Calculated properties

Q: What does DFT-r2SCAN give for MoMnRhSi (F-43m)?
A: The reflectance dip wavelength is 470 nm and the reflectivity at the dip is 51 %.

Q: What does DFT-r2SCAN give for Ni8GaGe2 (Immm)?
A: The enthalpy of formation is -0.22 eV per atom.

Q: What does r²SCAN+rVV10 give for amorphous Si95Zr5 oxynitride with 23% N (remark: a learned potential made the glass)?
A: The minimum thermal conductivity κ_min at room temperature from the Cahill model is 1.2 W m⁻¹ K⁻¹, the Cahill-Pohl lower limit to the thermal conductivity at high T is 1.5 W m⁻¹ K⁻¹, the speed of sound (longitudinal) is 6.82 km s⁻¹ and the vT is 3.99 km s⁻¹.

Task: estimate the DFT-r2SCAN result for ScTiGe (#189).
Answer: plasma frequency ωp 1.08 eV, RMS Fermi velocity 1.28 ×10⁵ m/s, bulk resistivity × electron mean free path 59.3 ×10⁻¹⁶ Ω m², lowest Drude plasma frequency 1.04 eV, highest plasma frequency ωp in any direction 1.10 eV and ρλ product along the best axis 52.3 ×10⁻¹⁶ Ω m²

Task: estimate the DFT-r2SCAN result for BaPdSn6 (#123).
Answer: EFG Vzz (Ba) 6.03 ×10²¹ V/m², EFG asymmetry parameter η at the Ba site 0.00, absolute value of eQV_zz/h at the barium nucleus 34.4 MHz, highest nuclear quadrupole resonance frequency of barium 17.2 MHz, EFG Vzz (Pd) 0.65 ×10²¹ V/m² and EFG asymmetry parameter η at the Pd site 0.00

Q: What does optB86b-vdW give for monoclinic HfO2 (P21/c)?
A: The mean atomic volume is 11.5 Å^3/atom.
Experimentally, HfO2 (P21/c) has a volume of 11.53 Å³/atom (diffraction).

Task: estimate the DFT-r2SCAN result for Nb3VMo (#12).
Answer: EFG Vzz (V) -0.66 ×10²¹ V/m², EFG asymmetry parameter η at the V site 0.41, absolute value of eQV_zz/h at the vanadium nucleus 0.835 MHz, highest nuclear quadrupole resonance frequency of vanadium 0.176 MHz, EFG Vzz (Mo) 0.94 ×10²¹ V/m² and EFG asymmetry parameter η at the Mo site 0.71

Task: estimate the DFT-HSE06 result for CsP2IO8 (#12).
Answer: calculated direct band gap 3.94 eV, calculated E_gap with SO coupling 3.37 eV and calculated lowest direct energy gap with spin–orbit effects 3.58 eV

Task: estimate the DFT-r2SCAN result for the (110) surface of Ta3Tc (P4/mmm).
Answer: surface energy per unit area 2.98 J m⁻²

Q: What does r²SCAN with HSE06 band edges give for Th_i in dithorium oxide phosphate (#64)?
A: The zero-phonon line for hole capture in charge state +1 is 5.17 eV, the Franck–Condon shift for hole capture at charge +1 is 1.23 eV, the ⟨ħω⟩ (h⁺ capture, initial q = +1) is 62 meV, the lower bound on the electron–phonon coupling strength (Huang–Rhys S) for hole capture at defect charge +1 is 19.8, the classical energy barrier for hole capture by multiphonon emission at charge +1 is 3.14 eV and the peak emission energy Eem for hole capture at charge +1 (if radiative) is 3.94 eV.

Task: estimate the DFT-r2SCAN result for La2RhZn (#10).
Answer: 450 nm reflectance 53 %, 550 nm reflectance 56 %, 633 nm reflectance 53 % and 650 nm reflectance 53 %

Q: What does DFT-r2SCAN give for ZrTiIn2 (#123)?
A: The CIE L* is 74, the CIELAB a* (+ red, − green) is 1, the b* is 0.00 and the C*ab is 1.

Task: estimate the r²SCAN+rVV10 result for Ba3SeF3 (#148).
Answer: G 21.1 GPa, E 54.2 GPa, Poisson's coefficient ν 0.28, density ρ 4.72 g/cc, K 41.4 GPa and universal anisotropy index A^U 0.15

Task: estimate the DFT-r2SCAN result for La6ScZn2 (#12) (remark: metallic, and in good metals electrons carry most of the heat).
Answer: bulk-to-shear modulus ratio 2.10, longitudinal wave speed cL 3.01 km s⁻¹, shear wave velocity 1.62 km s⁻¹, Debye sound velocity vD 1.81 km s⁻¹, Debye temperature θD 172 K and κL,min 0.36 W m⁻¹ K⁻¹

Q: What does DFT-r2SCAN give for SrCaCu2F8 (#82)?
A: The calculated direct band gap is 1.99 eV.

Task: estimate the r²SCAN+rVV10 result for PbSe (111) (Fm-3m) grown on Bi2Te3 (0001) (R-3m).
Answer: work per unit area to separate the interface into two free surfaces 0.342 J m⁻², shortest interfacial contact distance 3.47 Å and interfacial dipole energy -0.189 eV

Q: What does PBEsol+DMFT at 600 K with a fixed double counting, paramagnetic give for Ni9Ge (#123) (double counting: fixed, bands: pbesol, kelvin: 600)?
A: The DMFT-calculated electronic gap of the paramagnet is 0.0 eV, the DMFT quasiparticle mass enhancement m*/mb is 1.92, the DMFT-calculated electronic heat capacity coefficient per f.u. is 116.6 mJ/(mol K²), the largest dynamically screened local magnetic moment along a single axis in the paramagnetic phase (DMFT) is 0.32 μB and the largest instantaneous local magnetic moment along one axis from DMFT is 1.05 μB.

Task: estimate the r²SCAN+rVV10 shifted to the HSE06 gap result for Cs2KInSb2 (#72).
Answer: static index of refraction (electronic only) 2.73, high-frequency dielectric constant 7.44, refractive index at 589 nm 3.25, Δn(λ → ∞) 0.170, birefringence at a wavelength of 589 nm 0.443 and direct-transition absorption onset at α = 1 × 10⁴ cm⁻¹ 1.67 eV

Task: estimate the rev-vdW-DF2 result for BaAu2Te2 (P-3m1).
Answer: bulk modulus B0 41 GPa

Q: What does DFT-r2SCAN give for NbCu3Po4 (#215) (remark: with spin-orbit coupling)?
A: The energy above the lowest-energy combination of other phases is 58 meV/atom.

Task: estimate the DFT-r2SCAN result for PtInSi (#129).
Answer: density of states at the Fermi energy including spin-orbit interaction 0.30 per eV per atom

Q: What does DFT-r2SCAN give for Pd2Au3Bi2 (P-1)?
A: The plasma frequency ωp is 4.92 eV, the RMS Fermi velocity is 6.97 ×10⁵ m/s, the bulk resistivity × electron mean free path is 14.9 ×10⁻¹⁶ Ω m², the lowest Drude plasma frequency is 4.20 eV, the highest plasma frequency ωp in any direction is 5.37 eV and the ρλ product along the best axis is 12.9 ×10⁻¹⁶ Ω m².

Q: What does r²SCAN+rVV10 give for K3Mg2Cl7 (#139)?
A: The density ρ is 2.25 g/cc, the energy above the lowest-energy combination of other phases is 16 meV/atom and the cohesive energy of the solid is 3.58 eV per atom.

Q: What does r²SCAN+rVV10 with HSE06 band edges give for P4/mmm TiAl(110) on P42/nmc HfO2(001) (remark: this method failed a lab check: a barrier's change between two metals on one substrate)?
A: The electron barrier height is 1.42 eV and the hole barrier height is 4.89 eV.

Task: estimate the r²SCAN+U result for BaMnFeF7 (#15).
Answer: formation energy relative to the convex hull 0.0 meV/atom and density ρ 4.68 g/cc

Task: estimate the DFT-r2SCAN result for La12Ni6Sn (#204).
Answer: plasma frequency ωp 2.01 eV, RMS Fermi velocity 1.96 ×10⁵ m/s and bulk resistivity × electron mean free path 26.6 ×10⁻¹⁶ Ω m²

Q: What does PBEsol + SOC give for PtGa (#198)?
A: The phonon energy at 50% accumulation of the 77 K electrical resistivity is 9.7 meV.

Q: What does DFT-r2SCAN give for Ca3Pd4Ge4 (Immm)?
A: The bulk modulus B0 is 95 GPa.

Q: What does r²SCAN+rVV10 shifted to the HSE06 gap give for IrCl6F2 (#14)?
A: The calculated onset energy in excess of the band gap Eg is 0.05 eV, the direct-transition absorption onset at α = 10 × 10⁴ cm⁻¹ is 1.73 eV and the ideal solar cell efficiency for a 0.5 μm thick absorber with direct absorption only is 27.4 %.

Task: estimate the DFT-r2SCAN result for LaAl3Ge2 (P63/mmc).
Answer: DOS at EF 0.38 per eV per atom

Task: estimate the DFT-r2SCAN result for Cu2ZnSiSe3S (P1).
Answer: density ρ 5.01 g/cc, energy above the lowest-energy combination of other phases 5 meV/atom and cohesive energy of the solid 3.59 eV per atom

Q: What does r²SCAN + SOC give for CB electrons in LuAsSe (#62) (remark: The undoped crystal's own electrons and holes change the coefficient by 10 μV/K or more up to 10¹⁹ per cm³ at 300 K, up to 10²⁰ at 600 K and up to 10²⁰ at 900 K, and the second set's often at heavier doping and lower temperature too. Those values hang on the gap, and on giving electrons and holes the same relaxation time. r2SCAN usually makes a gap too narrow)?
A: The peak τ-scaled power factor σS²/τ at 900 K under the constraint abs(S) ≥ 100 μV K⁻¹ is 120 ×10¹⁰ W/(m K² s).